Rh₄IrPt₇ in P3̄m1 by r2SCAN meta-GGA (remark: metallic, and in good metals electrons carry most of the heat) => bulk over shear modulus 2.86, longitudinal sound speed 4.74 km/s, transverse sound speed 2.31 km/s, mean sound speed 2.60 km/s, Debye temperature 316 K, minimum lattice thermal conductivity 0.87 W/(m K)
glassy InSbTe (atomic ratio In:Sb:Te = 14:10:76) by r²SCAN+rVV10 (remark: a learned potential made the glass) => harmonic heat capacity (100 K) 0.169 J/(g K), harmonic heat capacity (150 K) 0.184 J/(g K), harmonic heat capacity (200 K) 0.190 J/(g K), harmonic heat capacity (250 K) 0.193 J/(g K), harmonic heat capacity (300 K) 0.195 J/(g K), harmonic heat capacity (400 K) 0.197 J/(g K)
SrAl₃AmO₇ in Cmm2 by r2SCAN meta-GGA => energy of formation -3.31 eV per atom
NbZn2 in Immm, on the lattice of NbPd2 by HSE03 (remark: without LO-TO splitting) => top optical phonon 221 cm⁻¹
Hg₂SnSiP₄ in I4̄ by r²SCAN with spin–orbit coupling (remark: The undoped crystal's own electrons and holes change the coefficient by 10 μV/K or more up to 10¹⁸ per cm³ at 900 K, and the second set's often at heavier doping and lower temperature too. Those values hang on the gap, and on giving electrons and holes the same relaxation time. r2SCAN usually makes a gap too narrow. HSE06 gives these bands a gap of 1.17 eV) => undoped conductivity over relaxation time (600 K) 0.0024 ×10¹⁸ per Ω m s, undoped conductivity over relaxation time (900 K) 0.057 ×10¹⁸ per Ω m s
KMgAsO₄·6H₂O in Pmn2₁ by r²SCAN+rVV10 => gap slope with pressure 92.8 meV/GPa, calculated gap slope with log volume -3.79 eV, calculated least direct gap slope with log volume -4.60 eV, hydrostatic bulk modulus 40.8 GPa
Zr₆Nb₂O₁₇ in C2 by r2SCAN meta-GGA => volume 10.8 Å³ per atom
BaSeCl in Immm by r²SCAN+rVV10 => nearest neighbours (Se–Se) 2.41 Å, nearest neighbours (Ba–Cl) 3.12 Å
Co₄AlS₈ in F4̄3m by r²SCAN with spin–orbit coupling => orbital moments (spins along a, Co) 0.014 μB
C20H13Cl2N3 in P-1 by r²SCAN+rVV10 => hole mass (at 17° from [101]) 1.1 m_e, hole mass (at 24° from [10−1]) 12 m_e, hole mass (at 4° from the normal to the ac plane) 41 m_e
Sc3Ni2RhSn3 in P-62m by r2SCAN meta-GGA => mean interband ε2 from 800 to 2500 nm 14
FeV₂O₄ in Fd3̄m by HSEsol => spin moment of Fe 3.35 μB, spin moment of V 1.55 μB [experiment: ordered moment 0.85 μB (spinel, for V)]
Co₂Zr₂TaN₅ in Pc by r2SCAN meta-GGA => volume 11.2 Å³ per atom
K₃Pu₂TiS₆ in C2/m by r2SCAN meta-GGA => energy above hull 39 meV/atom, cohesive energy 4.45 eV/atom, density 4.62 g/cm³, formation energy with spin-orbit coupling -1.819 eV/atom
Ta₅VAu₂ in P4̄m2 by MACE-MPA-0 (machine-learned potential) => energy of formation -0.05 eV per atom
Ac2MnInO6 in C2/m by r²SCAN+U => mean Bader charge (Mn) 1.82 e, mean Bader charge (In) 1.92 e, mean Bader charge (Ac) 2.27 e, mean Bader charge (O) -1.38 e